DFT results

crystal  symmetry  system  functional  remark  result  lab value
CuGaO₂  C2/m  -  DFT (PBEsol)  doubtful: it relaxed to a cell whose proportions differ from the given one's by over 8%  average linear thermal expansion coefficient at 300 K 6.630 ppm/°C; average Grüneisen parameter at 300 K 1.063; heat capacity Cp at 300 K 78.20 J/(mol K); entropy at 298.15 K 83.56 J/(mol K)  CuGaO2 (R-3m): standard entropy 83.3 J/(mol K) (298 K)
Y₂SbAs  P4/mmm  -  DFT (PBEsol)  -  average linear thermal expansion coefficient at 300 K 10.74 ppm/°C; average Grüneisen parameter at 300 K 1.548; heat capacity Cp at 300 K 97.24 J/(mol K); entropy at 298.15 K 147.32 J/(mol K)  -
MgGePN  I2₁2₁2₁  -  DFT (PBEsol)  -  average linear thermal expansion coefficient at 300 K 4.319 ppm/°C; average Grüneisen parameter at 300 K 0.530; heat capacity Cp at 300 K 81.16 J/(mol K); entropy at 298.15 K 86.28 J/(mol K)  -
Si₃CO₈  C2  -  DFT (r2SCAN)  -  average linear thermal expansion coefficient at 300 K 11.12 ppm/°C; average Grüneisen parameter at 300 K 0.624; heat capacity Cp at 300 K 167.5 J/(mol K); entropy at 298.15 K 150.4 J/(mol K)  -
Ga4As3P  Cm  -  DFT (PBEsol)  -  average linear thermal expansion coefficient at 300 K 5.213 ppm/°C; average Grüneisen parameter at 300 K 0.657; heat capacity Cp at 300 K 183.92 J/(mol K); entropy at 298.15 K 253.12 J/(mol K)  -
chalcopyrite GaCuSe₂  -  -  DFT (r2SCAN)  -  average linear thermal expansion coefficient at 300 K 8.821 ppm/°C; average Grüneisen parameter at 300 K 1.049; heat capacity Cp at 300 K 95.24 J/(mol K); entropy at 298.15 K 144.44 J/(mol K)  linear thermal expansion coefficient 5.2 10⁻⁶/K (along c, 295 K)
stannite Cu2HgSiTe4  I-42m  -  PET-OMAD-S (machine-learned potential)  -  average linear thermal expansion coefficient at 300 K 7.094 ppm/°C; average Grüneisen parameter at 300 K 0.796; heat capacity Cp at 300 K 191.36 J/(mol K); entropy at 298.15 K 342.88 J/(mol K)  -
ScCuO₂  C2/m  -  DFT (r2SCAN)  -  average linear thermal expansion coefficient at 300 K 2.865 ppm/°C; average Grüneisen parameter at 300 K 0.482; heat capacity Cp at 300 K 78.28 J/(mol K); entropy at 298.15 K 86.48 J/(mol K)  -
Pt₄Ti₄Si₃Ge  P4̄3m  -  DFT (r2SCAN)  -  average linear thermal expansion coefficient at 300 K 6.436 ppm/°C; average Grüneisen parameter at 300 K 1.568; heat capacity Cp at 300 K 271.2 J/(mol K); entropy at 298.15 K 324.0 J/(mol K)  -
pyrite-type MgSe₂  Pa3̄  -  DFT (r2SCAN)  -  average linear thermal expansion coefficient at 300 K 12.57 ppm/°C; average Grüneisen parameter at 300 K 1.218; heat capacity Cp at 300 K 71.07 J/(mol K); entropy at 298.15 K 99.69 J/(mol K)  -
Al₃TiN₄  Pm3̄m  -  DFT (PBEsol)  -  average linear thermal expansion coefficient at 300 K 7.312 ppm/°C; average Grüneisen parameter at 300 K 1.773; heat capacity Cp at 300 K 138.96 J/(mol K); entropy at 298.15 K 96.00 J/(mol K)  -
Cd₄TeSe₃  P4̄3m  -  PET-OMAD-S (machine-learned potential)  -  average linear thermal expansion coefficient at 300 K 3.902 ppm/°C; average Grüneisen parameter at 300 K 0.413; heat capacity Cp at 300 K 193.52 J/(mol K); entropy at 298.15 K 354.88 J/(mol K)  -
Sn₃CaTe₄  Pm3̄m  -  DFT (LDA)  -  average linear thermal expansion coefficient at 300 K 18.92 ppm/°C; average Grüneisen parameter at 300 K 2.188; heat capacity Cp at 300 K 203.12 J/(mol K); entropy at 298.15 K 382.16 J/(mol K)  -
L12 ScAl3  Pm-3m  -  DFT (PBEsol)  -  average linear thermal expansion coefficient at 300 K 12.47 ppm/°C; average Grüneisen parameter at 300 K 1.563; heat capacity Cp at 300 K 91.16 J/(mol K); entropy at 298.15 K 93.56 J/(mol K)  linear thermal expansion coefficient 16 10⁻⁶/K (polycrystal, 298 to 1173 K, push-rod dilatometry)
NiAuIn4  P4/mmm  -  DFT (r2SCAN)  -  average linear thermal expansion coefficient at 300 K 15.31 ppm/°C; average Grüneisen parameter at 300 K 2.055; heat capacity Cp at 300 K 151.26 J/(mol K); entropy at 298.15 K 255.96 J/(mol K)  -
InCuTeS  Cc  -  DFT (PBEsol)  -  average linear thermal expansion coefficient at 300 K 6.899 ppm/°C; average Grüneisen parameter at 300 K 0.807; heat capacity Cp at 300 K 94.72 J/(mol K); entropy at 298.15 K 154.04 J/(mol K)  -
α-cristobalite-like CO₂  -  -  DFT (r2SCAN)  -  average linear thermal expansion coefficient at 300 K 5.280 ppm/°C; average Grüneisen parameter at 300 K 0.893; heat capacity Cp at 300 K 34.29 J/(mol K); entropy at 298.15 K 22.569 J/(mol K)  -
antiperovskite La3InN  Pm-3m  -  PET-OMAD-S (machine-learned potential)  -  average linear thermal expansion coefficient at 300 K 8.113 ppm/°C; average Grüneisen parameter at 300 K 1.067; heat capacity Cp at 300 K 121.55 J/(mol K); entropy at 298.15 K 237.75 J/(mol K)  -
rocksalt SnSe  -  -  DFT (PBEsol)  -  average linear thermal expansion coefficient at 300 K 22.97 ppm/°C; average Grüneisen parameter at 300 K 2.459; heat capacity Cp at 300 K 51.52 J/(mol K); entropy at 298.15 K 94.80 J/(mol K)  SnSe (Pnma): heat capacity 47.44 J/(mol K) (polycrystal, 295 K, differential scanning calorimetry), standard entropy 88.7 J/(mol K) (298 K)
Ir₉Ti₂Hf  P3̄m1  -  DFT (r2SCAN)  -  average linear thermal expansion coefficient at 300 K 6.734 ppm/°C; average Grüneisen parameter at 300 K 2.322; heat capacity Cp at 300 K 294.6 J/(mol K); entropy at 298.15 K 411.6 J/(mol K)  -
CaPtO3  Cmcm  -  DFT (PBEsol)  -  average linear thermal expansion coefficient at 300 K 7.513 ppm/°C; average Grüneisen parameter at 300 K 1.336; heat capacity Cp at 300 K 95.60 J/(mol K); entropy at 298.15 K 90.90 J/(mol K)  Grüneisen parameter 1.16 (291 K, expansion and compression by neutron powder diffraction)
antifluorite Na₂Se  -  -  PET-OMAD-S (machine-learned potential)  -  average linear thermal expansion coefficient at 300 K 31.00 ppm/°C; average Grüneisen parameter at 300 K 1.439; heat capacity Cp at 300 K 74.88 J/(mol K); entropy at 298.15 K 113.31 J/(mol K)  -
TiGe3O8  C222  -  DFT (PBEsol)  -  average linear thermal expansion coefficient at 300 K 4.151 ppm/°C; average Grüneisen parameter at 300 K 0.826; heat capacity Cp at 300 K 214.8 J/(mol K); entropy at 298.15 K 185.8 J/(mol K)  -
chalcopyrite GaCuS₂  -  -  PET-OMAD-S (machine-learned potential)  -  average linear thermal expansion coefficient at 300 K 7.655 ppm/°C; average Grüneisen parameter at 300 K 0.936; heat capacity Cp at 300 K 90.40 J/(mol K); entropy at 298.15 K 119.84 J/(mol K)  linear thermal expansion coefficient 7.7 10⁻⁶/K, heat capacity 89.2 J/(mol K) (single crystal)
NaCl-type SnAs  -  external pressure of 1 GPa  PET-OMAD-S (machine-learned potential)  -  average linear thermal expansion coefficient at 300 K 16.33 ppm/°C; average Grüneisen parameter at 300 K 2.056; heat capacity Cp at 300 K 50.16 J/(mol K); entropy at 298.15 K 86.56 J/(mol K)  -
post-perovskite SnCaO₃  -  -  DFT (r2SCAN)  -  average linear thermal expansion coefficient at 300 K 8.468 ppm/°C; average Grüneisen parameter at 300 K 1.429; heat capacity Cp at 300 K 98.70 J/(mol K); entropy at 298.15 K 93.30 J/(mol K)  SnCaO3 (Pnma): standard entropy 83.7 J/(mol K) (298 K)
CdP₂  I4₁22  -  DFT (PBEsol)  -  average linear thermal expansion coefficient at 300 K 7.534 ppm/°C; average Grüneisen parameter at 300 K 0.713; heat capacity Cp at 300 K 66.36 J/(mol K); entropy at 298.15 K 90.54 J/(mol K)  CdP2 (P43212): heat capacity 68.19 J/(mol K) (300 K)
chalcopyrite GaCuTe₂  -  -  PET-OMAD-S (machine-learned potential)  -  average linear thermal expansion coefficient at 300 K 8.545 ppm/°C; average Grüneisen parameter at 300 K 0.921; heat capacity Cp at 300 K 96.64 J/(mol K); entropy at 298.15 K 164.04 J/(mol K)  linear thermal expansion coefficient 6.9 10⁻⁶/K
AlN  Fm-3m  -  PET-OMAD-S (machine-learned potential)  -  average linear thermal expansion coefficient at 300 K 7.775 ppm/°C; average Grüneisen parameter at 300 K 1.837; heat capacity Cp at 300 K 32.72 J/(mol K); entropy at 298.15 K 20.80 J/(mol K)  AlN (P63mc): heat capacity 29.2 J/(mol K); AlN (hexagonal, P63mc): standard entropy 20.14 J/(mol K) (298 K); AlN (wurtzite, P63mc): linear thermal expansion coefficient 4.4 10⁻⁶/K (ceramic, 298 to 673 K)
rhombohedral AlF₃  -  -  DFT (PBEsol)  -  average linear thermal expansion coefficient at 300 K 20.13 ppm/°C; in-plane (⊥ c) coefficient of linear thermal expansion at 300 K 28.85 ppm/°C; αc at 300 K 2.688 ppm/°C; average Grüneisen parameter at 300 K 0.702; heat capacity Cp at 300 K 75.88 J/(mol K); entropy at 298.15 K 68.60 J/(mol K)  heat capacity 75.08 J/(mol K) (298.15 K, evaluated compilation), standard entropy 66.4 J/(mol K) (hexagonal, 298 K)
antiperovskite Sr₃NSb  -  -  DFT (r2SCAN)  -  average linear thermal expansion coefficient at 300 K 12.89 ppm/°C; average Grüneisen parameter at 300 K 1.395; heat capacity Cp at 300 K 119.45 J/(mol K); entropy at 298.15 K 194.10 J/(mol K)  -
In2Si2O7  C2/m  -  DFT (r2SCAN)  -  average linear thermal expansion coefficient at 300 K 2.262 ppm/°C; average Grüneisen parameter at 300 K 0.490; heat capacity Cp at 300 K 186.0 J/(mol K); entropy at 298.15 K 181.8 J/(mol K)  -